DFT results

indium monotelluride (Fmm2, no. 42) / r2SCAN+D3(BJ) / cell volume per atom 36.5 Å³ per atom [experimental value: InTe (Fm-3m): volume 29.22 Å³/atom (diffraction)]
C20H17O2P (Cc, no. 9) / HSE06 / calculated band gap E_g 4.29 eV
AgInSeTe (I2_12_12_1, no. 24) / G0W0@r2SCAN (with r2SCAN's spin-orbit coupling added) / calculated direct QP gap (G₀W₀+SOC) 0.81 eV / calculated energy difference between the lowest direct and fundamental quasiparticle gaps (G₀W₀ including spin–orbit coupling) 0.00 eV
anti-Ruddlesden-Popper OP2Sr4 (I4/mmm, no. 139) / r2SCAN + SOC / 900 K conductivity-to-relaxation-time ratio (undoped) 0.00058 ×10¹⁸ per Ω m s
KNa3RuO5 (C2/m) / HSE06 / calculated band gap E_g 2.63 eV
CuGa2MnRh2Ti2 (P-4m2, no. 115) / mBEEF / formation energy per atom -0.68 eV/atom
intermetallic W2Rh9Ga (P4/mmm, no. 123) / r2SCAN / single-crystal elastic constant C11 440 GPa / single-crystal elastic constant C12 198 GPa / single-crystal elastic constant C13 200 GPa / single-crystal elastic constant C33 411 GPa / single-crystal elastic constant C44 167 GPa / single-crystal elastic constant C66 196 GPa
Mg2P2Se6 (R-3, no. 148), holes / r2SCAN + SOC / Seebeck coefficient at 900 K and a carrier concentration of 1e+18 cm⁻³ 726 μV/K / Seebeck coefficient at 900 K and a carrier concentration of 1e+19 cm⁻³ 528 μV/K / Seebeck coefficient at 900 K and a carrier concentration of 1e+20 cm⁻³ 330 μV/K / Seebeck coefficient at 900 K and a carrier concentration of 1e+21 cm⁻³ 138 μV/K
ordered Ta4.5Nb0.5Se0.5S1.5 (P4mm, no. 99) / r2SCAN+rVV10 / S 3p PDOS per atom integrated over occupied states 4.4 / centre of gravity of the occupied S 3p states with respect to the Fermi energy -5.68 eV
holmium cobalt carbide HoCoC (P4_2/mmc, no. 131) / r2SCAN (remark: 4f levels left out) / calculated band gap E_g 0.00 eV
Bi2BrS4Sc (C2/m, no. 12) / HSE06 / calculated band gap E_g 2.55 eV
NaEuMo2O8 (I-4) / r2SCAN / density-of-states mass of conduction electrons 20 m0 / conduction band effective density of states N_c at 300 K 2.3e+21 cm^-3 / energy separation to the next conduction band of the same spin 3.04 eV / energy offset to the CBM of the other spin channel 3.13 eV / hole effective mass m_p* 4.0 m0 / m_h* (DOS) 3.6 m0
zinc iron iridium oxide Zn2FeIrO6 (P2_1/c, no. 14) / r2SCAN+U / DOS at E_F 0.11 per eV per atom
gallium tin selenide Ga4SnSe7 (Pc, no. 7) / r2SCAN+rVV10 / compression modulus 33 GPa
intermetallic Zr3Ru (P4/mmm, no. 123) / r2SCAN / density ρ 7.73 g/cm^3 / energy relative to competing phases 43 meV/atom / crystal binding energy relative to isolated atoms 6.16 eV/atom / electronic DOS g(E_F) 0.87 per eV per atom
low quartz (silica), Zr–S defect pair (Zr_Si–S_O) / HSE06 / E_bind (Fermi energy at mid-gap, energy cost of separating the pair) 0.14 eV / E_bind (neutral defects, energy cost of separating the pair) 0.14 eV
yttrium scandium silver germanide YScAg2Ge2 (P3m1, no. 156) / AM05 / formation energy per atom -0.61 eV/atom
uranium osmium silicide U4Os7Si6 (Im-3m, no. 229) / r2SCAN / density ρ 14.19 g/cm^3 / energy relative to competing phases 413 meV/atom / crystal binding energy relative to isolated atoms 6.49 eV/atom / electronic DOS g(E_F) 0.92 per eV per atom
VAu2 in contact with AlN(000-1) / r2SCAN with HSE06 band edges (remark: this method failed its lab check) / n-SBH 2.83 eV / p-SBH 2.78 eV
BaSrZr2O6 (I-42m) / G0W0+BSE / binding energy of the first direct exciton 0.498 eV / refractive index at 589 nm including excitonic effects 2.192
ordered Cd0.5Zn0.5Se (P-4m2, no. 115) / r2SCAN+rVV10 and r2SCAN (remark: signs depend on the cell's orientation) / piezoelectric coefficient d15 -6.1 pC/N / piezoelectric coefficient d31 -2.0 pC/N
BaCuFTe (P4/nmm, no. 129) / r2SCAN+rVV10 / density ρ 6.40 g/cm^3 / crystal binding energy relative to isolated atoms 4.60 eV/atom
VMo2 (Cmcm) / r2SCAN / cell volume per atom 14.8 Å³ per atom
ordered Sr1.5Ca0.5HgGe (P-4m2, no. 115) / MACE-MPA-0 (machine-learned potential) (remark: doubtful) / ΔE_mix vs. Fm-3m Sr2HgGe and Fm-3m Ca2HgGe 8.856 meV/atom
amorphous As28Ge23Se32S17 / r2SCAN+rVV10 (remark: a learned potential made the glass) / ⟨Z*⟩ of As 0.48 e / ⟨Z*⟩ of Ge 2.35 e / ⟨Z*⟩ of S -1.65 e / ⟨Z*⟩ of Se -1.26 e
VWNiIr (Pmmm) / r2SCAN / Fermi-level DOS projected onto V 3d orbitals (per eV per V atom) 0.77 / Fermi-level DOS projected onto W 5d orbitals (per eV per W atom) 0.54 / Fermi-level DOS projected onto Ni 3d orbitals (per eV per Ni atom) 0.36 / Fermi-level DOS projected onto Ir 5d orbitals (per eV per Ir atom) 0.28
uranium ruthenium hydride URuH5 (Immm, no. 71) / r2SCAN / Fermi-level density of states g(E_F) in the presence of SOC 0.38 per eV per atom
CuInSiS4 (I-4), S vacancy / r2SCAN with HSE06 band edges / zero-phonon transition energy for hole capture by the q = -1 defect 2.48 eV / reorganization energy for hole capture by the q = -1 defect 0.46 eV / mean phonon energy ħω for hole capture at q = -1 27 meV / lower limit on the Huang–Rhys factor for hole capture by a center of charge -1 17.1 / classical hole capture barrier (q = -1) 2.24 eV / emission peak energy for radiative hole capture in charge state -1 2.02 eV
ordered Sn0.25Ge0.25Si0.5 (I-42d, no. 122) / r2SCAN (remark: signs depend on the cell's orientation) / electro-optical coefficient r63 -0.23 pm/V / electro-optical coefficient r41 -0.17 pm/V
barium silver scandium sulfide BaAgScS3 (Pnma, no. 62) / r2SCAN / shear modulus of elasticity 29.5 GPa / Young's modulus E 75.5 GPa / negative ratio of transverse to axial strain 0.28 / density ρ 4.61 g/cm^3 / incompressibility K 56.4 GPa / universal anisotropic index 0.62
manganese(III) arsenate (P2_1/c, no. 14) / r2SCAN+U / density ρ 4.46 g/cm^3 / energy relative to competing phases -3 meV/atom
titanium manganese platinum antimonide Ti2MnPtSb2 (R3m, no. 160) / r2SCAN / formation energy per atom -0.63 eV/atom